When Mn2PdO6 (Pnnm) is calculated with r2SCAN+U, the max. atomic moment is 2.51 Bohr magnetons, the magnetization is 0.00 T and the energy advantage of parallel spin alignment over the best alternative arrangement is -24 meV per magnetic atom.
When FeCo2Sn3 (Cmmm) is calculated with DFT (r2SCAN), the max. atomic moment is 2.79 Bohr magnetons, the magnetization is 0.00 T, the abs(P(EF)) is 0.00 % and the energy advantage of parallel spin alignment over the best alternative arrangement is -17 meV per magnetic atom.
When FeCo8 (No. 139) is calculated with DFT (r2SCAN), the max. atomic moment is 2.95 Bohr magnetons, the magnetization is 2.07 T, the abs(P(EF)) is 60 % and the energy advantage of parallel spin alignment over the best alternative arrangement is 175 meV per magnetic atom.
When MnCo3 (No. 225) is calculated with DFT (r2SCAN), the max. atomic moment is 3.36 Bohr magnetons, the magnetization is 2.30 T, the abs(P(EF)) is 55 % and the energy advantage of parallel spin alignment over the best alternative arrangement is 218 meV per magnetic atom. As measured, Co0.75Mn0.25 (alloy, Fm-3m) has an ordered moment of 0.6 μB (for Co, average moment) and a saturation moment per atom of 0.5 μB (magnetisation).